tetragonal F1 O2 Ta1 (space group P4/mmm) by DFT-PBEsol -> calculated direct band gap 2.431 eV; vs measured: F1 O2 Ta1 (perovskite-type with empty A site, Pm-3m): band gap = 4.1 eV (powder, diffuse reflectance)
BaAg2S2 (space group P-3m1) by DFT-HSE06 -> calculated direct band gap 2.032 eV
trigonal ordered Sc<sub>0.5</sub>Ga<sub>0.5</sub>N (space group P3m1) by rev-vdW-DF2 -> calculated direct band gap 2.080 eV
antiperovskite Sr<sub>3</sub>NSb, (111) in-plane biaxial strain of +2.4%, no out-of-plane cell relaxation by PW91 -> calculated direct band gap 0.275 eV; vs measured: unstrained Sr3NSb (Pm-3m): band gap = 1.15 eV (powder, diffuse reflectance)